Calculated properties

P42/mnm TaO2(100) on Fm-3m CoSi2(111); r2SCAN+rVV10; separation work 1.36 J/m^2; closest atomic contact across the interface 1.71 Å
Ta1 Ti1 W1 (P3m1); r²SCAN; single-crystal elastic constant C11 301 GPa; single-crystal elastic constant C12 176 GPa; single-crystal elastic constant C13 139 GPa; single-crystal elastic constant C33 301 GPa; single-crystal elastic constant C44 86.1 GPa; single-crystal elastic constant C14 -2.8 GPa
Mn3Cm2Sb3O14 (C2/m); r2SCAN+U; energy above the convex hull 13 meV atom⁻¹; calculated density 7.62 g/cc; total moment μ_tot 8 μB per formula unit; ΔEf with SOC -2.279 eV/atom
Lu4Ge3 (I-43d), (310) surface; r²SCAN; surface energy per unit area 1.45 J/m^2
uranium dioxide (Fm-3m), structure from r2SCAN with a Hubbard U correction; PBE0; theoretical electronic band gap 3.28 eV; vs lab value: band gap = 1.87 eV (approximate value)
Cu1 Ni4 Pd3 (P4/mmm); r²SCAN (remark: the magnetic order is undecided); maximum local moment m_max 0.89 μB; magnetization 0.44 T; abs(P(EF)) 54 %; E(lowest non-FM order) − E(FM) 1 meV per magnetic atom
Zn2AlCr3Se8 (R-3m); r²SCAN; effective mass of electrons in the (001) plane 0.86 m₀; me* along c 7.6 m₀
Co1 Np1 O8 Pb2 (Cmmm); r²SCAN; hole mass parallel to the c-axis 8.6 m₀; hole effective mass along a 26 m₀; hole effective mass along b 27 m₀
B2 CoGa (Pm-3m); MS-PBEl; volume per atom 11.5 Å³ per atom; vs lab value: volume = 11.92 Å³/atom (diffraction)
Pn-3m Cu2O(110) on a P2_1/c As2S3(010) substrate; r2SCAN+rVV10; separation work 1.12 J/m^2; closest atomic contact across the interface 2.15 Å
Br2 Cl1 In1 (Cm); r2SCAN+rVV10 shifted to the HSE06 gap; 589 nm refractive index for polarization 3° off the c-axis 1.98; n (λ = 589 nm, E nearly ⊥ bc) 2.00; index of refraction for b-polarized light (589 nm) 2.02
Na2InAlSn4 (C2), (110) surface; r²SCAN (remark: may be polar); surface energy per unit area 0.55 J/m^2
amorphous La61Al39 oxynitride with 5% N; r2SCAN+rVV10 (remark: a learned potential made the glass); mass density (ρ) 5.33 g/cc
Ca2 Ge2 Mg1 (P4/mbm); r²SCAN; bulk elastic modulus 50 GPa
Ga1 In2 Sc3 (P4/mmm), (001) surface plane, In-terminated, with Sc and In beneath and, on the other side, Sc-terminated, with Ga beneath; r²SCAN; mean surface energy γ 1.53 J/m^2; tensile surface stress averaged over both faces and all in-plane directions 0.2 N/m
Co1 Cu14 Ga5 S20 (I-4); r²SCAN; formation energy from the elements -0.52 eV/atom
Ba(AsF6)F (P-1), electrons; HSE06+SOC; Seebeck coefficient S at T = 900 K and doping concentration 1e+18 cm⁻³ -624 μV K⁻¹; Seebeck coefficient S at T = 900 K and doping concentration 1e+19 cm⁻³ -427 μV K⁻¹; Seebeck coefficient S at T = 900 K and doping concentration 1e+20 cm⁻³ -234 μV K⁻¹; Seebeck coefficient S at T = 900 K and doping concentration 1e+21 cm⁻³ -74 μV K⁻¹
Ag1 As1 O6 Te1 (P-31c), free holes; HSE06+SOC; Seebeck coefficient S at T = 300 K and doping concentration 1e+18 cm⁻³ 761 μV K⁻¹; Seebeck coefficient S at T = 300 K and doping concentration 1e+19 cm⁻³ 563 μV K⁻¹; Seebeck coefficient S at T = 300 K and doping concentration 1e+20 cm⁻³ 365 μV K⁻¹; Seebeck coefficient S at T = 300 K and doping concentration 1e+21 cm⁻³ 171 μV K⁻¹
Ba2GeP2 (P21/c); HSE06+SOC; intrinsic carrier concentration at 600 K 1.3e+16 per cm³; intrinsic carrier concentration at 900 K 5.7e+17 per cm³
L12 Ni3Sn (Pm-3m), Ca substituting for Sn, 1 in 8; GGA-PBEsol; density of states within about 0.4 eV of the Fermi energy 0.942 states/eV per atom
O1 P1 Pt1 Y1 (P4/nmm); PBEsol+SOC; density of states within about 0.2 eV of the Fermi energy 0.356 states/eV per atom
Ba2 Cu2 Hf1 S5 (C2/m), (31-1) surface plane; r²SCAN; surface energy per unit area 0.36 J/m^2
In4Ga4SSe7 (P1), neutral S-on-Se antisite (site 1 of 7), 32-atom cell, from the pure elements; PET-OMAD-S+D3(BJ) (machine-learned potential); ΔEf -0.30 eV
B1 Mg1 O3 Rb1 (P2_13), T = 600 K; r²SCAN; median mean free path (MFP) of heat-conducting phonons 10 nm; median group velocity of heat-carrying phonons 2.5 km/s; τ_median of heat-conducting phonons 3.1 ps
plutonium tetrabromide (C2/m); r2SCAN+rVV10; CBM effective mass 22.00 m₀
Al3 Au2 Zn1 (Pn-3m); rSCAN; volume per atom 18.1 Å³ per atom
YPdBi (P63mc); r²SCAN; Drude plasma energy ħΩ_p 0.93 eV; rms band velocity at the Fermi level 3.10 ×10⁵ m/s; λ × ρ0 257 ×10⁻¹⁶ Ω m²; plasma frequency along the direction where it is lowest 0.72 eV; largest intraband plasma frequency 1.02 eV; resistivity scaling figure of merit ρλ for the best axis 240 ×10⁻¹⁶ Ω m²
C20H20F6O4PS12 (P-1), uniaxial strain ∥ [010]: -1.5%; r2SCAN+D4; volume per atom 11.7 Å³ per atom; vs lab value: unstrained C20H20F6O4PS12 (P-1): volume = 12.20 Å³/atom (293 K, diffraction)
Ag1 Ir8 (I4/mmm); SevenNet-l3i5 (machine-learned potential); min. optical phonon freq. at Γ (imag. as negative) 80.98 cm^-1
TiNbAu4 (P4/mmm); r²SCAN; Ti-site μ_spin magnitude (incl. SOC) 0.83 μB; Nb-site μ_spin magnitude (incl. SOC) 0.21 μB; total spin moment M_spin with spin–orbit coupling (SOC) 1.46 μB per formula unit
C8H4Br3N (P2_1/c); r2SCAN+rVV10 shifted to the HSE06 gap; energy at which direct absorption first reaches 1 per micrometre 3.92 eV; theoretical optical absorption onset relative to Eg 0.06 eV; energy at which direct absorption first reaches 10 per micrometre 3.92 eV; α_direct at λ = 589 nm 0.00 per μm; theoretical maximum power conversion efficiency of a 0.5 μm thick solar cell from direct absorption 0.1 %
Au1 Ge1 Sc1 (P6_3mc), free holes; r2SCAN+SOC (remark: The undoped crystal's own electrons and holes change the coefficient by 10 μV/K or more up to 10²⁰ per cm³ at 300 K, up to 10²⁰ at 600 K and up to 10²⁰ at 900 K, and the second set's often at heavier doping and lower temperature too. Those values, of which some even have their sign reversed, hang on the overlap, and on giving electrons and holes the same relaxation time. r2SCAN can close a real gap. HSE06 gives these bands no gap); Seebeck coefficient S at T = 600 K and doping concentration 1e+18 cm⁻³ 4 μV K⁻¹; Seebeck coefficient S at T = 600 K and doping concentration 1e+19 cm⁻³ 5 μV K⁻¹; Seebeck coefficient S at T = 600 K and doping concentration 1e+20 cm⁻³ 11 μV K⁻¹; Seebeck coefficient S at T = 600 K and doping concentration 1e+21 cm⁻³ 31 μV K⁻¹